Computed values

Calculations on AgGa2MnRh4 (P4/mmm) with DFT-r2SCAN yield a maximum spin moment within an atomic sphere of 3.78 μ_B.
Calculations on Cu3MgO4 (Pmm2) with r2SCAN+U yield a maximum spin moment within an atomic sphere of 0.69 μ_B.
With DFT-r2SCAN, we obtain for Mn6ScSn6 (P6/mmm) a maximum spin moment within an atomic sphere of 3.57 μ_B and an energy change from the most favourable altermagnetic order to the most favourable competing order of -101 meV per magnetic atom. Experiment gives it an ordered moment of 2.15 μB (powder, for Mn, 2 K, neutron diffraction).
With r2SCAN+U+rVV10, we obtain for FMoO (P3m1) a maximum spin moment within an atomic sphere of 1.73 μ_B.
Calculations on Co2IrSc3Sn3 (P-62m) with DFT-r2SCAN yield a maximum spin moment within an atomic sphere of 1.40 μ_B.
Calculations on BCMn2Zr (Cmcm) with DFT-r2SCAN yield a maximum spin moment within an atomic sphere of 1.74 μ_B and an energy change from the most favourable altermagnetic order to the most favourable competing order of -63 meV per magnetic atom.
Calculations on CFe2Ga2Sc2 (C2/m) with DFT-r2SCAN yield a maximum spin moment within an atomic sphere of 2.18 μ_B.
Calculations on Au2Pd3V (Cmmm) with DFT-r2SCAN yield a maximum spin moment within an atomic sphere of 1.78 μ_B.
With DFT-r2SCAN, we obtain for Al2FeIr2NiZr2 (P-4m2) a maximum spin moment within an atomic sphere of 1.86 μ_B.
Calculations on MoO6Pd2 (P4_2/mnm) with DFT-r2SCAN yield a maximum spin moment within an atomic sphere of 0.36 μ_B.
Calculations on TlRuH2Cl8 (P-1) with r2SCAN+rVV10 yield a maximum spin moment within an atomic sphere of 0.73 μ_B.
With DFT-r2SCAN, we obtain for Ag2F4Rb (C2/c) a maximum spin moment within an atomic sphere of 0.49 μ_B and an energy change from the most favourable altermagnetic order to the most favourable competing order of -6.3 meV per magnetic atom.
Calculations on CoFe4Hf5 (P4/mmm) with DFT-r2SCAN yield a maximum spin moment within an atomic sphere of 1.34 μ_B.
Calculations on Ca3FeN3 (Cmcm) with DFT-r2SCAN yield a maximum spin moment within an atomic sphere of 2.17 μ_B.
Calculations on MnO6SeSr (P312) with r2SCAN+U yield a maximum spin moment within an atomic sphere of 2.58 μ_B.
With DFT-r2SCAN, we obtain for Eu2In (Pnma) a maximum spin moment within an atomic sphere of 7.02 μ_B and an energy change from the most favourable altermagnetic order to the most favourable competing order of -24 meV per magnetic atom.